SevenNet-0 (machine-learned potential) run on Be2ZnSe2Te in I-4m2 finished: bulk modulus = 68 GPa
DFT-PBEsol run on LiCdIrH6 in F-43m finished: bulk modulus = 69 GPa
SevenNet-l3i5 (machine-learned potential) run on Sc2FeCo3 in R-3m finished: bulk modulus = 107 GPa
DFT (r2SCAN) run on Y2TiIr4Si3 in P-4m2 finished: bulk modulus = 186 GPa
r2SCAN+U+rVV10 run on VNCl4 in P-1 finished: bulk modulus = 14 GPa
DFT (r2SCAN) run on niobium platinum germanide NbPtGe in Pnma finished: bulk modulus = 204 GPa
r2SCAN+U run on CoIBr in I212121 finished: bulk modulus = 9 GPa
PET-OMat-S (machine-learned potential) run on intermetallic Zn4RhNi in I4/mmm finished: bulk modulus = 100 GPa
DFT (r2SCAN) run on zirconium carbide Zr8C5 in R-3m finished: bulk modulus = 159 GPa
DFT-PBEsol run on intermetallic TiNbAl2 in P4/mmm, 3 + 3 superlattice finished: bulk modulus = 138 GPa
SCAN run on LaRu4P12 in Im-3 finished: bulk modulus = 177 GPa; vs observed: bulk modulus 172 GPa (filled skutterudite)
r2SCAN+rVV10 run on lanthanum iron phosphide LaFeP in P4/nmm finished: bulk modulus = 44 GPa
RPBE run on half-Heusler CoZrSb in F-43m finished: bulk modulus = 127 GPa; vs observed: bulk modulus 135 GPa
r2SCAN+rVV10 run on cesium iron chromium sulfide Cs2FeCrS4 in Fddd finished: bulk modulus = 21 GPa
r2SCAN+rVV10 run on bismuth selenide BiSe2 in C2/m finished: bulk modulus = 32 GPa
DFT-PBEsol run on titanium ruthenium silicide TiRu6Si5 in Cmmm finished: bulk modulus = 272 GPa
DFT (r2SCAN) run on BeZnSi2As4 in P-42c finished: bulk modulus = 81 GPa
DFT (r2SCAN) run on BaAgS2O8 in C2/m finished: bulk modulus = 44 GPa
DFT (r2SCAN) run on intermetallic CaY2Zn2 in Cmcm finished: bulk modulus = 47 GPa
PBEsol, Reuss's bound at 300 K, on the crystal relaxed again in that run on AlTi4N3 in P63/mmc finished: bulk modulus = 202 GPa; vs observed: bulk modulus 216 GPa (MAX phase)
DFT (r2SCAN) run on sodium cobalt ruthenium oxide NaCo3Ru4O12 in Im-3 finished: bulk modulus = 235 GPa
r2SCAN+rVV10 run on barium yttrium copper telluride BaYCuTe3 in Cmcm finished: bulk modulus = 42 GPa
r2SCAN+rVV10 run on barium gold phosphide Ba2AuP3 in P21/c finished: bulk modulus = 57 GPa
r2SCAN+U+rVV10 run on Tc3FeMnCu2LaO12 in P1 finished: bulk modulus = 218 GPa
DFT (r2SCAN) run on CaSeO4 in I41/a finished: bulk modulus = 88 GPa
DFT (r2SCAN) run on intermetallic Rh2IrGa4 in Cmmm finished: bulk modulus = 184 GPa
hybrid DFT (HSE06) run on potassium bismuth fluoride K2BiF6 in P-3m1 finished: bulk modulus = 23 GPa
r2SCAN+rVV10 run on Mg2FeO5H2 in P63/mmc finished: bulk modulus = 94 GPa
rVV10 run on AgAlCOCl4 in P-1 finished: bulk modulus = 12 GPa
DFT-PBEsol run on CrMo4TiZr2N3 in P4/mmm finished: bulk modulus = 270 GPa
DFT (r2SCAN) run on Cs3AsO4 in Pnma finished: bulk modulus = 31 GPa
r2SCAN+U run on Cu2InO4 in I41/a finished: bulk modulus = 176 GPa